Simulation summary

We ran DFT (r2SCAN) on Pd6Ge2As (P-62m) (remark: metallic, and in good metals electrons carry most of the heat) and found that its K/μ is 4.19, its P-wave velocity VP is 4.53 km/s, its shear wave velocity is 1.93 km/s, its average sound velocity is 2.18 km/s, its θD is 262 K and its κph,min is 0.76 W/mK.
When tetragonal Pt9Cr2V (P4/mmm, no. 123) is calculated with DFT (r2SCAN) (remark: metallic, and in good metals electrons carry most of the heat), the K/μ is 2.44, the P-wave velocity VP is 4.60 km/s, the shear wave velocity is 2.37 km/s, the average sound velocity is 2.65 km/s, the θD is 322 K and the κph,min is 0.86 W/mK.
We ran DFT (r2SCAN) on In4P6N12S (Cm) and found that its K/μ is 1.08, its P-wave velocity VP is 5.60 km/s, its shear wave velocity is 3.60 km/s, its average sound velocity is 3.95 km/s, its θD is 494 K and its κph,min is 1.3 W/mK.
When α-GeTe (R3m) is calculated with r2SCAN+rVV10, the K/μ is 1.29, the P-wave velocity VP is 3.50 km/s, the shear wave velocity is 2.16 km/s, the average sound velocity is 2.39 km/s, the θD is 236 K and the κph,min is 0.48 W/mK. In the lab, it shows a longitudinal speed of sound of 3.437 km/s, a transverse speed of sound of 1.8 km/s (polycrystal, resonant ultrasound spectroscopy), a mean speed of sound of 2.19 km/s (polycrystal, 295 K, ultrasonic pulse-echo) and a Debye temperature of 166 K (calorimetric, from liquid-helium-range heat capacity).